Within DFT (PBEsol), Co (P4132) is found to have a phonon-limited resistivity at 300 K of 5 μΩ cm. In the lab, Co (P63/mmc) shows a resistivity of 6.24 μΩ cm (293 K, handbook value).